DFT results

## MgO (Fm-3m), pH: 7
a Pourbaix diagram (r2SCAN, with tabulated energies of ions and oxides) results
aqueous decomposition free energy ΔG$_{pbx}$ at 1.23 V and pH 7: 0.39 eV atom⁻¹
fraction of non-O, non-H atoms dissolved or released as gas at pH 7 and 1.23 V: 100 %
Pilling–Bedworth ratio for the O-containing solids formed at pH 7 and 1.23 V: 0.0